Pd$_{4}$FeNi$_{4}$ (#139) was studied in DFT (r2SCAN), where its D(E) averaged from about 0.2 eV below to about 0.2 eV above E$_{F}$ equals 0.685 states/eV per atom, its electron spin polarization in an energy window around E$_{F}$ equals -63.25 % and its maximum site-projected spin moment equals 3.352 μB.

Within DFT (r2SCAN), SrCd$_{2}$Sn$_{2}$ (#139) is found to have a D(E) averaged from about 0.2 eV below to about 0.2 eV above E$_{F}$ of 0.299 states/eV per atom, an isotropically averaged Drude plasma energy of 3.732 eV, an intraband plasma frequency ω$_{p}$ (E ∥ ab) of 3.938 eV, a free-carrier plasma energy in the c direction of 3.281 eV, a ρ$_{0λ}$ averaged over transport directions of 26.71 10⁻¹⁶ Ω m² and a basal-plane resistivity scaling figure of merit (ρ$_{0λ}$) of 25.67 10⁻¹⁶ Ω m².

a (001)-oriented NiVO$_{4}$ surface (#12) (slab thickness = 6.0 Å) was studied in DFT-PBEsol, where its D(E) averaged from about 0.2 eV below to about 0.2 eV above E$_{F}$ equals 0.201 states/eV per atom, its electron spin polarization in an energy window around E$_{F}$ equals -28.62 % and its maximum site-projected spin moment equals 0.813 μB.

Within DFT (LDA), Li$_{2}$MgGa (#225) is found to have a D(E) averaged from about 0.2 eV below to about 0.2 eV above E$_{F}$ of 0.291 states/eV per atom and a ⟨v$_{F}$⟩ of 9.556 10⁵ m/s.

Within DFT (LDA), TiMoReS$_{6}$ (#156) (same cell size and shape as TiMoReSe$_{6}$) (remark: doubtful) is found to have a D(E) averaged from about 0.2 eV below to about 0.2 eV above E$_{F}$ of 0.476 states/eV per atom and a maximum site-projected spin moment of 0.000 μB.

Within DFT (r2SCAN), TiNbMoAl5 (P4/mmm) is found to have a D(E) averaged from about 0.2 eV below to about 0.2 eV above E$_{F}$ of 0.544 states/eV per atom.

Within GAM, Cu$_{4}$Al (#65) is found to have a D(E) averaged from about 0.2 eV below to about 0.2 eV above E$_{F}$ of 0.313 states/eV per atom.

Ni$_{3}$Ir$_{4}$ (#139) was studied in LDA (VWN), where its D(E) averaged from about 0.2 eV below to about 0.2 eV above E$_{F}$ equals 1.381 states/eV per atom.

LiMnIrO6 (P312) was studied in r2SCAN+rVV10 (remark: doubtful: the run may have ended in a false, metastable or unconverged electronic or spin state), where its D(E) averaged from about 0.2 eV below to about 0.2 eV above E$_{F}$ equals 0.505 states/eV per atom, its electron spin polarization in an energy window around E$_{F}$ equals 67.20 % and its maximum site-projected spin moment equals 2.526 μB.

La$_{2}$Cu$_{2}$AlGa$_{5}$ (#38) (uniaxial strain ε = -2.4% along [001]) was studied in HISS+SOC, where its D(E) averaged from about 0.2 eV below to about 0.2 eV above E$_{F}$ equals 0.309 states/eV per atom.

a (110)-oriented V$_{8}$Ir surface (#139) (slab thickness = 6.3 Å) was studied in DFT-PBEsol, where its D(E) averaged from about 0.2 eV below to about 0.2 eV above E$_{F}$ equals 1.315 states/eV per atom.

NiPtSb$_{2}$ (#164) was studied in DFT-PBEsol, where its D(E) averaged from about 0.2 eV below to about 0.2 eV above E$_{F}$ equals 0.549 states/eV per atom, its ⟨v$_{F}$⟩ equals 6.448 10⁵ m/s, its G$_{VRH}$ equals 44.95 GPa, its Young's modulus (Voigt–Reuss–Hill average) equals 121.3 GPa, its elastic constant C$_{11}$ equals 183.3 GPa and its elastic constant C$_{12}$ equals 105.8 GPa.

Mo2Ru4AgAl (R-3m) (-1.2% uniaxial strain along [0001]) was studied in TM, where its D(E) averaged from about 0.2 eV below to about 0.2 eV above E$_{F}$ equals 0.328 states/eV per atom, its strain energy equals 2.294 meV atom⁻¹ and its uniaxial stress (tension positive) equals -4.147 GPa.

Within PBEsol+SOC, BaMn2Sb2 (I4/mmm) (remark: not the ground state) is found to have a D(E) averaged from about 0.2 eV below to about 0.2 eV above E$_{F}$ of 0.877 states/eV per atom, a maximum site-projected spin moment of 3.373 μB and a largest absolute orbital contribution to an atom's magnetic moment of 0.050 μB. When it is measured, the ordered moment is 3.83 μB (tetragonal ThCr2Si2-type, single crystal, for Mn, 6 K, single-crystal neutron diffraction).

Within hybrid DFT (HSE06), ScZr4Cu (P4/mmm) is found to have a D(E) averaged from about 0.2 eV below to about 0.2 eV above E$_{F}$ of 0.948 states/eV per atom.

Ba$_{2}$HgCu (#160) was studied in TASK, where its D(E) averaged from about 0.2 eV below to about 0.2 eV above E$_{F}$ equals 0.892 states/eV per atom and its ⟨v$_{F}$⟩ equals 3.569 10⁵ m/s.